Computed values

compound; space group; system; method; remark; result; experiment
Mg2HfO4; C2/m; -; DD-RSH-CAM with spin-orbit coupling; -; calculated DD-RSH-CAM minimum direct gap minus fundamental gap 0.00 eV; -
Hf2Pt2AlSb; P-4m2; -; DFT-r2SCAN; -; bulk modulus B0 156 GPa; -
LaCu2GaGe; P4/nmm; -; DFT-r2SCAN; -; ρ × λ (worst axis) 19.1 ×10⁻¹⁶ Ω m²; -
CaAg2Ge2; I4/mmm; neutral Ag-site vacancy (VAg), 25-atom cell; rSCAN; -; near-Fermi-level density of states (DOS, window half-width ≈ 0.4 eV) 0.349 states/eV per atom; -
ScIrCoGa; F-43m; -; DFT-r2SCAN; -; calculated energy band gap 0.00 eV; -
Sc4GaSe2S; P2/m; -; DFT-r2SCAN; -; "4p orbital population per Se atom (occupied states) 4.8; selenium 4p band centre (filled states only, Fermi level at zero) -4.75 eV; 3p orbital population per S atom (occupied states) 4.8; sulfur 3p band centre (filled states only, Fermi level at zero) -5.27 eV"; -
TiPdNiAl; P-6m2; -1% biaxial strain in the (10-10) plane; DFT-PBEsol; -; "energy difference ΔE with respect to the unstrained lattice 2.670 meV atom⁻¹; mean in-plane normal stress in the tension-positive convention -2.884 GPa"; -
Ag3UI2Cl6; C2/m; -; r2SCAN+U; -; "hole eff. mass (b direction) 1.0 mₑ; hole eff. mass (10° from [101]) 1.6 mₑ; effective hole mass along a direction tilted 26° from the c axis 4.5 mₑ"; -
Hf2TaC2; C2/c; -; DFT-r2SCAN; -; "5d orbital population per Hf atom (occupied states) 2.9; hafnium 5d band centre (filled states only, Fermi level at zero) -2.99 eV; 5d orbital population per Ta atom (occupied states) 3.7; tantalum 5d band centre (filled states only, Fermi level at zero) -3.35 eV; 2p orbital population per C atom (occupied states) 3.3; carbon 2p band centre (filled states only, Fermi level at zero) -3.95 eV"; -
ScSe2; C2/m; -; HSE06 with spin–orbit coupling; -; "intrinsic S(900 K) along the σ_max axis -314 uV/K; undoped Seebeck coefficient along the second-best conducting direction at 900 K -158 uV/K"; -
Cs3Tl2Br5Cl2; I4/mmm; -; r2SCAN+rVV10; -; "Tl 6s partial density of states at the Fermi level per eV per Tl atom 0.39; Tl 6p partial density of states at the Fermi level per eV per Tl atom 0.055; Br 4p partial density of states at the Fermi level per eV per Br atom 0.17; Cl 3p partial density of states at the Fermi level per eV per Cl atom 0.10"; -
Na7O2I3; Cmmm; -; r2SCAN+rVV10; -; "hole effective mass along c 3.9 mₑ; a-axis hole mass mh,a 4.6 mₑ"; -
V5RhGe2; P-4m2; -; DFT-r2SCAN; metallic, and in good metals electrons carry most of the heat; "ratio of bulk to shear moduli (K/G) 1.92; longitudinal elastic wave velocity (vl) 6.72 km/s; transverse wave speed cT 3.73 km/s; average acoustic velocity 4.15 km/s; T_Debye 522 K; minimum lattice thermal conductivity κ_min 1.4 W/(m·K)"; -
Sc3AuZn2; P4/mmm; -; DFT-r2SCAN; -; "C11 132 GPa; C12 70.7 GPa; C13 72.3 GPa; C33 128 GPa; C44 68.4 GPa; C66 70.4 GPa"; -
Ba3MgPt2O9; P63/mmc; -; DFT-r2SCAN; -; Pt magnetic moment 0.29 μB; -
AgCuHgGeS4; I-4; -; DFT-r2SCAN; -; volume 21.4 Å3/atom; -
ScHf; Pmmn; -; DFT-r2SCAN; -; "C11 145 GPa; C12 40.4 GPa; C13 57.9 GPa; C22 148 GPa; C23 51.6 GPa; C33 133 GPa"; -
Sr2AgAuBi2; P-4m2; +1% uniaxial strain along [100]; DFT-HSE06; -; "energy difference ΔE with respect to the unstrained lattice 0.432 meV atom⁻¹; axial stress under uniaxial loading (tensile positive) 0.449 GPa"; -
Ca2PbMgBr8; P2/m; -; r2SCAN+rVV10; -; "nearest-neighbour Mg–Br distance 2.67 angstrom; nearest-neighbour Ca–Br distance 2.88 angstrom; nearest-neighbour Pb–Br distance 2.98 angstrom"; -
CdAlAsSe; R3m; -; HSE06+D3; -; calculated energy band gap 2.16 eV; -
Ra2CePdO6; Fm-3m; -; r2SCAN shifted to the HSE06 gap; -; "zero-frequency electronic refractive index 2.43; high-frequency relative permittivity 5.92; optical constant n at 589 nm 2.59; Abbe number (νd) 11; direct-transition absorption onset at α = 1 × 10⁴ cm⁻¹ 3.24 eV; calculated energy difference ΔE (absorption onset minus band gap) 0.07 eV"; -
Ca3Y2Sb3O14; C2/m; -; DFT-r2SCAN; -; "Y-site Vzz 12.7 ×10²¹ V/m²; η of the EFG at Y 0.75"; -
La3AgZn; Cmcm; -; DFT-r2SCAN; metallic, and in good metals electrons carry most of the heat; "ratio of bulk to shear moduli (K/G) 1.83; longitudinal elastic wave velocity (vl) 3.10 km/s; transverse wave speed cT 1.75 km/s; average acoustic velocity 1.94 km/s; T_Debye 187 K; minimum lattice thermal conductivity κ_min 0.38 W/(m·K)"; -
R-3c InBO3 (10-14)/R-3c IrF3 (10-14) stack; -; -; r2SCAN+rVV10 with HSE06 band edges; -; "valence band offset of the film with respect to the substrate -2.37 eV; conduction band offset of the film with respect to the substrate -0.84 eV"; -
SrCa2Se3; P-3m1; La substituting for Sr (LaSr), in the growth that favours it most; r2SCAN+rVV10 with HSE06 band edges; -; "defect formation energy at the valence band maximum (q = +1) -2.23 eV; defect formation energy at the valence band maximum (q = 0) 0.69 eV"; -
GaGeO3; P-31m; -; DFT-r2SCAN; -; κL along the highest-κ direction at room temperature (r2SCAN, BTE) 30.06 W/(m·K); -
YTiGe; I4/mmm; -; DFT-r2SCAN; -; "average Bader volume per Y atom 17.4 Å³; average Bader volume per Ti atom 15.0 Å³; average Bader volume per Ge atom 31.1 Å³"; -
Li2VF6; P4_2/mnm; -; r2SCAN+U; -; "VBM offset between the two spin channels 2.32 eV; E_CBM(opposite spin) − E_CBM 0.79 eV"; -
Zr8RhPd3; P4/mmm; -; DFT-r2SCAN; -; "a-axis plasma energy 4.4 eV; plasma energy along the c axis 3.0 eV"; -
LaCoGe3; I4mm; -; DFT-PBEsol; -; volume 18.1 Å3/atom; volume = 18.67 Å³/atom (diffraction)
Nd2CuScS5; Cmc21; -; DFT-r2SCAN; -; "Cu-site Vzz 4.74 ×10²¹ V/m²; η of the EFG at Cu 0.23; modulus of the copper nuclear quadrupole coupling e²Qq/h 25.2 MHz; highest-frequency Cu NQR line 12.7 MHz; Sc-site Vzz -2.46 ×10²¹ V/m²; η of the EFG at Sc 0.48"; -
Sr2Pt3Si; Pmm2; -; DFT-r2SCAN; -; density of states at the Fermi energy including spin-orbit interaction 0.42 per eV per atom; -